The element Br has a first ionization energy of 1140 kJ/mol.

What is the first ionization energy of Kr? It is 1351 kJ/mol.

The first ionization energy of the Rb atom is 403 kJ/mol.

In the gas phase, Sr has a first ionization energy of 549 kJ/mol as a free atom.

For Y, the first ionization energy is 600 kJ/mol.

Tables give the first ionization energy of Zr as 640 kJ/mol.